Computed values

crystal; symmetry; system; functional; incompressibility [GPa]; lab value
WC-type niobium nitride; P-6m2; -; PET-OMAD-S (machine-learned potential); 296; NbN (hexagonal epsilon-NbN, P63/mmc): bulk modulus = 373.3 GPa (ceramic, 300 K, ultrasonic interferometry)
trigonal GaB2P3; P3m1; -; DFT-LDA; 129; -
SmNi2Ge2; P4/nmm; -; GGA-PBE; 120; -
tetragonal YFe2B2; I4/mmm; spin polarisation off; r²SCAN; 126; -
Ti3Pd3SiP2; P-62m; -; r²SCAN; 183; -
zircon-type lutetium arsenate; -; -; GGA-PBEsol; 147; -
hexagonal LuPt6AgB2; P6/mmm; -; r²SCAN; 205; -
cubic LiAg2Si; Fm-3m; -; PET-OMAD-S (machine-learned potential); 88; -